First-principles data

Q: What does r²SCAN give for delafossite copper(I) gallium oxide (CuGaO2) (R-3m)?
A: The V(300 K) is 11.01 Å³/atom, the density ρ at T = 300 K is 6.23 g/cm3, the static bulk modulus is 166 GPa, the 0 K bulk modulus is 162 GPa, the 300 K bulk modulus is 160 GPa and the Cp at 300 K is 77.6 J/(mol K).
In experiments on it, the volume is 11.32 Å³/atom (diffraction), the density is 6.034 g/cm³ (X-ray) and the bulk modulus is 202 GPa (delafossite, powder).

Q: What does r²SCAN give for Y6MoO12 (R-3)?
A: The V(300 K) is 13.62 Å³/atom, the density ρ at T = 300 K is 5.27 g/cm3, the static bulk modulus is 155 GPa, the 0 K bulk modulus is 151 GPa, the 300 K bulk modulus is 148 GPa and the Cp at 300 K is 382 J/(mol K).

Task: estimate the r2SCAN+rVV10 result for trigonal In2Bi4S9 (P-3c1).
Answer: V(300 K) 25.74 Å³/atom, density ρ at T = 300 K 5.82 g/cm3, static bulk modulus 73 GPa, 0 K bulk modulus 72 GPa, 300 K bulk modulus 70 GPa and Cp at 300 K 358 J/(mol K)

Q: What does r²SCAN give for monoclinic AlCuSeS (Cc)?
A: The V(300 K) is 20.11 Å³/atom, the density ρ at T = 300 K is 4.16 g/cm3, the static bulk modulus is 80 GPa, the 0 K bulk modulus is 78 GPa, the 300 K bulk modulus is 76 GPa and the Cp at 300 K is 90.0 J/(mol K).